For Pu, the ionization potential is 6.03 eV. The ionization potential of the Am atom is 5.97 eV. What is the ionization potential of Cm? It is 5.99 eV. The element Bk has an ionization potential of 6.20 eV. The element Cf has an ionization potential of 6.28 eV. The element Es has an ionization potential of 6.37 eV. The measured ionization potential of No is 6.63 eV. The ionization potential of Lr is 4.96 eV.